Computed values

Crystal  Space group  Case  experiment  Theory  Remark  Result
Fm-3m YSb(100) on P-4m2 InGaSb2(001) [zincblende (100)]  -  -  -  r2SCAN+rVV10  -  shortest nearest-neighbor distance across the interface 3.09 angstrom; potential step due to the interface dipole -0.24 eV
rubidium palladium telluride (Rb2PdTe2)  Immm  -  -  r2SCAN+rVV10  -  avg. Bader vol. (Rb) 29.5 Å^3; avg. Bader vol. (Pd) 25.7 Å^3; avg. Bader vol. (Te) 44.1 Å^3
calcium manganese chloride (Ca2MnCl6)  R-3  -  -  r2SCAN+rVV10  -  volumetric mass density 2.499 g/cm^3; ⟨dNN⟩ 2.591 angstrom; cell length a 6.812 angstrom; c lattice constant 17.25 angstrom; average of the 3 shortest interatomic distances from the Cl site 2.674 angstrom
AgIn3Sb2Te2(001) slab  P-4m2  terminated by a half-occupied layer of Ag over Te  -  r2SCAN+rVV10  -  vertical relaxation of surface silver (negative towards the centre of the slab) -1.41 angstrom
scandium iridium oxide (Sc3IrO7)  C222_1  -  -  hybrid DFT (HSE06)  -  ion-clamped dielectric constant 5.59; optical refractive index 2.36; birefringence Δn 0.091; normal-incidence reflectivity from ε∞ 0.165; electronic contribution to the polarizability 17.9 Å³ per formula unit
scandium indium telluride (ScInTe3)  Cmc2_1  Pm_In center, at the defect's most favorable μ limit  -  r2SCAN+rVV10 with HSE06 band edges  -  formation energy at the VBM for charge state 0 1.09 eV
Be2GeSiN4  I-4  -  -  DFT (r2SCAN)  -  calculated Kane energy EP of the lowest direct interband transition 0.12 eV
Bi2(SeO3)2(SeO4)  C2/c  -  -  DFT (r2SCAN)  -  centre wavenumber of the strongest Raman band 851 1/cm; percentage of the total Raman spectral area in the strongest line 11; scattering efficiency of the strongest Raman line 190 ×10⁻⁹ per cm per sr; total Raman efficiency S_tot 1700 ×10⁻⁹ per cm per sr; average electronic permittivity εel 4.02
Sn2P2S6  Pc  -  volume = 22.86 Å³/atom (diffraction)  LAK  it relaxed far from the starting structure  average volume per atom 25.9 Å³ per atom
Hf-Co-Rh-In compound HfCoRhIn  F-43m  -  -  r2SCAN + spin-orbit coupling  -  MAE/V -0.26 MJ/m³; magnetocrystalline anisotropy energy -0.10 meV per magnetic atom
Ti-Cu-Zn-Al compound TiCu4ZnAl2  I4_1/amd  -  -  DFT (r2SCAN)  -  unscreened plasma frequency 3.49 eV; rms electron group velocity at EF 5.83 ×10⁵ m/s; product of resistivity and mean free path 24.4 ×10⁻¹⁶ Ω m²; minimum plasma energy ħω_p 2.82 eV; ωp,max 3.78 eV; product of bulk resistivity and mean free path (ρ0λ) along the optimal axis 20.2 ×10⁻¹⁶ Ω m²
AlGeS3Tl  P2_1/m  N_S center, 2e site, x = 0.64, y = 0.25, z = 0.4, in the growth limit that most favours the defect  -  r2SCAN with HSE06 band edges  -  formation energy (EF = Eg/2) 1.22 eV
BaCu2GeS3Se  P1  -  -  r2SCAN+D3(BJ)  -  average volume per atom 22.5 Å³ per atom
Sr-Zn compound SrZn  Cmcm  -  -  DFT (PBEsol)  -  electrical resistivity at 300 K 35.7 μΩ·cm
Nb14S5  Pnma  -  -  DFT (r2SCAN)  -  volumetric mass density 7.76 g/cm^3; decomposition energy (negative if stable) -10 meV per atom; atomisation energy per atom 6.17 eV atom⁻¹; density of states at the Fermi level 0.50 per eV per atom
AlxGa1−xP (x = 0.8125)/GaAs heterojunction, pseudomorphic on GaAs(001)  -  -  -  HSE06 + spin-orbit coupling  -  CBM of GaAs relative to Al0.8125Ga0.1875P 0.239 eV; VBM of Al0.8125Ga0.1875P relative to GaAs -0.788 eV; calculated band gap Eg of Al0.8125Ga0.1875P 1.853 eV; calculated band gap Eg of GaAs 1.304 eV